{"formula": "AlHI", "sg": "P-1, No. 2", "xc": "r2SCAN+rVV10 shifted to the HSE06 gap", "n at 589 nm along the indicatrix axis 38° from the crystallographic c axis": 2.12, "refractive index at 589 nm for light polarized at 41° to a": 2.33, "principal refractive index at 589 nm (20° from b)": 2.46}
{"formula": "LaAu4Sn6", "sg": "I-42m, No. 121", "xc": "DFT-r2SCAN", "La 5d partial density of states at the Fermi level per eV per La atom": 0.70, "La 4f partial density of states at the Fermi level per eV per La atom": 0.14, "Au 5d partial density of states at the Fermi level per eV per Au atom": 0.082, "Sn 5s partial density of states at the Fermi level per eV per Sn atom": 0.077, "Sn 5p partial density of states at the Fermi level per eV per Sn atom": 0.50}
{"formula": "YZn2Sn2", "sg": "Cmcm, No. 63", "xc": "DFT-r2SCAN", "number of electrons in occupied 4d states per Y atom": 2.5, "centre of gravity of the occupied Y 4d states with respect to the Fermi energy [eV]": -2.45, "number of electrons in occupied 3d states per Zn atom": 10, "centre of gravity of the occupied Zn 3d states with respect to the Fermi energy [eV]": -7.95, "number of electrons in occupied 5s states per Sn atom": 1.5, "centre of gravity of the occupied Sn 5s states with respect to the Fermi energy [eV]": -7.45}
{"formula": "Ti6IrSn", "sg": "Pm-3", "case": "119Sn Mössbauer spectrum", "xc": "DFT-r2SCAN", "tin isomer shift referenced to SnO2 or CaSnO3 [mm/s]": 1.59, "ΔEQ(Sn) [mm/s]": -0.01, "Sn-site Vzz [×10²¹ V/m²]": 0.061, "tin electric field gradient (EFG) asymmetry parameter": 0.00}
{"formula": "MoMn3N", "sg": "Pm-3m, No. 221", "xc": "DFT-r2SCAN", "Im ε_inter at ħω = 0.5 eV": 89, "Im ε_inter at ħω = 0.75 eV": 65, "Im ε_inter at ħω = 1 eV": 53, "Im ε_inter at ħω = 1.25 eV": 39, "Im ε_inter at ħω = 1.5 eV": 32, "Im ε_inter at ħω = 2 eV": 22}
{"formula": "IrGa2Al6", "sg": "P-62m, No. 189", "xc": "DFT-HSE06", "DOS within ~0.2 eV of EF [states/eV per atom]": 0.227, "Hill shear modulus [GPa]": 46.40, "Young's modulus (Voigt–Reuss–Hill average) [GPa]": 119.3, "C11 [GPa]": 189.6, "C12 [GPa]": 53.21, "C13 [GPa]": 67.35}
{"formula": "LiDyO2", "sg": "Pnma, No. 62", "xc": "DFT-HSE06", "optical permittivity ε_opt": 3.40, "index of refraction": 1.84, "double refraction": 0.100, "electronic zero-frequency reflectivity R(0)": 0.088, "electronic polarizability [Å³ per formula unit]": 5.25}
{"formula": "ZnCN2", "sg": "R-3m, No. 166", "xc": "WC", "V/N [A^3/atom]": 10, "experiment": "ZnCN2 (I-42d): volume = 13.16 Å³/atom (293 K, diffraction)"}
{"formula": "β-Ga2O3", "sg": "C2/m, No. 12", "case": "Si incorporated on the Ga sublattice, atomic position 4i: 0.09, 0, 0.29", "xc": "r2SCAN with HSE06 band edges", "(+1/0) level's depth below the conduction band minimum [eV]": 0.03, "experiment": "Ga2O3 (β, C2/m): defect level below the conduction band = 31 meV (single crystal, for Si, donor, Si concentration 1.4e17 cm-3, temperature-dependent Hall effect)"}
{"formula": "NaCaBrCl2", "sg": "P21/m, No. 11", "xc": "r2SCAN+rVV10", "effective mass of electrons at an angle of 6° to [10−1] [m_0]": 0.42, "electron effective mass along b [m_0]": 0.46, "effective mass of electrons at an angle of 15° to [101] [m_0]": 0.48}
{"formula": "Y4AgSe2S", "sg": "P2/m, No. 10", "xc": "DFT-r2SCAN", "Ag-site Vzz [×10²¹ V/m²]": -7.52, "silver electric field gradient (EFG) asymmetry parameter": 0.75, "S-site Vzz [×10²¹ V/m²]": -1.34, "sulfur electric field gradient (EFG) asymmetry parameter": 0.86, "S NQCC (absolute value) [MHz]": 2.25, "position of the highest-frequency peak in the sulfur NQR spectrum [MHz]": 1.26}
{"formula": "BiSbCl8", "sg": "Pnma, No. 62", "case": "(101) surface", "xc": "r2SCAN+rVV10", "surface ionization potential [eV]": 8.2}